Calculated properties

* hcp scandium (P6$_{3}$/mmc), uniaxial [0001] strain of -3%: PBEsol minimum optical phonon frequency ω$_{min}$ at the Γ point (imaginary modes negative) 145.8 cm⁻¹, basal-plane resistivity due to electron-phonon scattering at 300 K 55.27 μΩ-cm, phonon resistivity ρ$_{ph}$ parallel to c at T = 300 K 20.74 μΩ-cm, e-ph coupling constant 0.476, mean free path of electrons at 300 K 2.599 nm; vs experiment: unstrained Sc (P63/mmc): resistivity = 70.9 μΩ cm (in the basal plane, 295 K, handbook value); unstrained Sc (α, P63/mmc): resistivity = 26.9 μΩ cm (single crystal, along c, 298 K)
* CrB-type tantalum monoboride: PET-OMAD-S (machine-learned potential) minimum optical phonon frequency ω$_{min}$ at the Γ point (imaginary modes negative) 161.9 cm⁻¹
* MgBe2N2 (P-3m1), -1% uniaxial strain along [0001]: PBEsol minimum optical phonon frequency ω$_{min}$ at the Γ point (imaginary modes negative) 332.7 cm⁻¹, average lattice thermal conductivity at 300 K 44.14 W/(m K), phonon thermal conductivity κ$_{ph}$ in the plane normal to c at 300 K 50.09 W/(m K), lattice thermal conductivity in the c direction at 300 K 32.24 W/(m K), average lattice thermal conductivity of the isotopically pure crystal at 300 K 46.35 W/(m K)
* ZnSiN$_{2}$ (zinc silicon nitride) (P3m1): PET-OMat-S (machine-learned potential) minimum optical phonon frequency ω$_{min}$ at the Γ point (imaginary modes negative) 169.8 cm⁻¹
* BeCuS$_{2}$ (P-4m2): PBEsol minimum optical phonon frequency ω$_{min}$ at the Γ point (imaginary modes negative) 152.4 cm⁻¹
* CN$_{3}$Ta$_{2}$V$_{2}$ (P3m1): MACE-MPA-0 (machine-learned potential) minimum optical phonon frequency ω$_{min}$ at the Γ point (imaginary modes negative) 66.99 cm⁻¹
* CoNiSi$_{4}$ (P4/mmm): GFN1-xTB (tight binding) minimum optical phonon frequency ω$_{min}$ at the Γ point (imaginary modes negative) -36.03 cm⁻¹
* CdS$_{2}$Zn (P-4m2), (001)-plane biaxial strain: +1.2%: RPBE minimum optical phonon frequency ω$_{min}$ at the Γ point (imaginary modes negative) 70.55 cm⁻¹